Reported measurements

By experiment, one obtains for C6H11NOS (P-1, 40 atoms per cell, 173 K, diffraction) a volume of the conventional unit cell of 358.2 Å³.
Measurements on C8H11NO2S (P-1, 46 atoms per cell, 299 K, diffraction) yield a volume of the conventional unit cell of 451.8 Å³.
Measurements on AsPdS (P213, Z = 4, diffraction) yield a volume of the conventional unit cell of 210.7 Å³.
Measurements on Cs2LiAsO4 (Cmc21, Z = 4, diffraction) yield a volume of the conventional unit cell of 598.1 Å³.
Measurements on SrNi2P2 (Immm, 30 atoms per cell, X-ray diffraction) yield a volume of the conventional unit cell of 488.5 Å³.
By experiment, one obtains for KH2PO4 (tetragonal, I-42d, 32 atoms per cell, 298 K) a volume of the conventional unit cell of 387.3 Å³.
Measurements on BAsO4 (I-4, Z = 2) yield a volume of the conventional unit cell of 135.1 Å³.
By experiment, one obtains for SrYCuS3 (Pnma, 24 atoms per cell, single crystal, single-crystal XRD) a volume of the conventional unit cell of 519.1 Å³.
Measurements on Rh2P (fluorite, Fm-3m, 12 atoms per cell) yield a volume of the conventional unit cell of 166.8 Å³.
Measurements on C10H5N2O (P-1, 36 atoms per cell, 296 K, diffraction) yield a volume of the conventional unit cell of 370.9 Å³.
By experiment, one obtains for ZrNiSn (F-43m, 12 atoms per cell, powder X-ray diffraction) a volume of the conventional unit cell of 228.6 Å³.
By experiment, one obtains for MnH6O3F3 (P21/c, 52 atoms per cell, 293 K, diffraction) a volume of the conventional unit cell of 510.8 Å³.
By experiment, one obtains for LiZnP (filled zincblende, F-43m, 12 atoms per cell) a volume of the conventional unit cell of 191.1 Å³.
By experiment, one obtains for YAg (Pm-3m, 2 atoms per cell, diffraction) a volume of the conventional unit cell of 47.4 Å³.
Measurements on Ba3(AsO4)2 (trigonal, R-3m, hexagonal axes, 39 atoms per cell) yield a volume of the conventional unit cell of 607.1 Å³.
Measurements on NaBH3C6F5 (P21, 32 atoms per cell, 173 K, diffraction) yield a volume of the conventional unit cell of 376.5 Å³.
By experiment, one obtains for Rh (fcc, Fm-3m, 4 atoms per cell, 298 K) a volume of the conventional unit cell of 54.44 Å³.
By experiment, one obtains for CuSeO3 (Pnma, 20 atoms per cell, 295 K, powder XRD) a volume of the conventional unit cell of 230.6 Å³.
By experiment, one obtains for Fe4Co3P6O24 (P-1, 37 atoms per cell, diffraction) a volume of the conventional unit cell of 407.1 Å³.
Measurements on Li2SiO3 (Cmc21, 24 atoms per cell, 298 K, diffraction) yield a volume of the conventional unit cell of 236 Å³.
By experiment, one obtains for Nb (bcc (A2), Im-3m, 2 atoms per cell) a volume of the conventional unit cell of 35.77 Å³.
Measurements on CuH8C4SClO (P21/c, Z = 4, 293 K, diffraction) yield a volume of the conventional unit cell of 683.7 Å³.
By experiment, one obtains for LiV6O13 (C2/m, Z = 4, 293 K, diffraction) a volume of the conventional unit cell of 897.3 Å³.
By experiment, one obtains for CoNa6Se4 (Na6ZnO4 type, P63mc, 22 atoms per cell) a volume of the conventional unit cell of 537.5 Å³.
By experiment, one obtains for CuTb3GeSe7 (hexagonal, P63, 24 atoms per cell) a volume of the conventional unit cell of 554.2 Å³.
Measurements on HoCdCu4 (F-43m, 24 atoms per cell, diffraction) yield a volume of the conventional unit cell of 378.1 Å³.
By experiment, one obtains for UGeSe (I4/mmm, 12 atoms per cell, X-ray powder diffraction) a volume of the conventional unit cell of 262.3 Å³.
By experiment, one obtains for CaH4C4O6 (C2221, Z = 4, 298 K, diffraction) a volume of the conventional unit cell of 551.3 Å³.
Measurements on Nb3Pb (Pm-3n, Z = 2, diffraction) yield a volume of the conventional unit cell of 151.7 Å³.
Measurements on UAsS (P4/nmm, 6 atoms per cell, X-ray powder diffraction) yield a volume of the conventional unit cell of 123.3 Å³.
By experiment, one obtains for MnH8C6O4 (C2/c, 76 atoms per cell, 120 K, diffraction) a volume of the conventional unit cell of 734 Å³.
By experiment, one obtains for C2H7N7 (Pnma, Z = 4, 273 K, diffraction) a volume of the conventional unit cell of 671.7 Å³.